Na3NbOF6 [P212121] was studied in r²SCAN, where its magnitude of the O quadrupole coupling constant equals 2.65 MHz and its highest O NQR frequency equals 0.795 MHz.
Within r2SCAN with spin–orbit coupling, CuAlTeSe [I212121] (remark: The undoped crystal's own electrons and holes change the coefficient by 10 μV/K or more up to 10¹⁸ per cm³ at 900 K, and the second set's often at heavier doping and lower temperature too. Those values hang on the gap, and on giving electrons and holes the same relaxation time. r2SCAN usually makes a gap too narrow. HSE06 gives these bands a gap of 1.70 eV) is found to have an intrinsic Seebeck coefficient at 600 K of -604 μV K⁻¹ and an intrinsic Seebeck coefficient at 900 K of -410 μV K⁻¹.
C26H24Br2CoN4O8 [P-1] was studied in HSE, where its computed energy band gap equals 3.43 eV.
Within r²SCAN, Ca2MgPoO6 [P21/c] is found to have a zz component of the Ca electric-field-gradient tensor in its principal axis system of -2.59 ×10²¹ V/m², a calcium electric field gradient (EFG) asymmetry parameter of 0.37, a magnitude of the Ca quadrupole coupling constant of 2.56 MHz, a highest Ca NQR frequency of 0.540 MHz, a zz component of the Mg electric-field-gradient tensor in its principal axis system of -0.25 ×10²¹ V/m² and a magnesium electric field gradient (EFG) asymmetry parameter of 0.35.
In experiments on unstrained SnO2 (P42/mnm), the band gap is 3.6 eV (300 K, optical). rutile stannic oxide [P4<sub>2</sub>/mnm] (-4.5% uniaxial strain along [110], other dimensions held) was studied in GLLB-SC, where its computed lowest direct bandgap equals 3.687 eV.
MgSbSeSI [C2/m] was studied in GGA-PBEsol, where its bulk modulus B<sub>0</sub> equals 39 GPa.
Within r²SCAN, Ba<sub>3</sub>Si<sub>6</sub>O<sub>9</sub>N<sub>4</sub> [P3] is found to have a square root of the per-axis mean-square displacement (MSD) of Ba at 298 K of 0.088 Å, a square root of the per-axis mean-square displacement (MSD) of Si at 298 K of 0.065 Å, a square root of the per-axis mean-square displacement (MSD) of O at 298 K of 0.093 Å and a square root of the per-axis mean-square displacement (MSD) of N at 298 K of 0.078 Å.
Within r2SCAN+rVV10 with HSE06 band edges, tetragonal Th<sub>2</sub>N<sub>2</sub>Te (101) on zircon-type ZrSiO<sub>4</sub> (100) is found to have a valence-band offset (Th<sub>2</sub>N<sub>2</sub>Te minus ZrSiO<sub>4</sub>) of 4.11 eV and a conduction-band offset (Th<sub>2</sub>N<sub>2</sub>Te minus ZrSiO<sub>4</sub>) of -0.34 eV.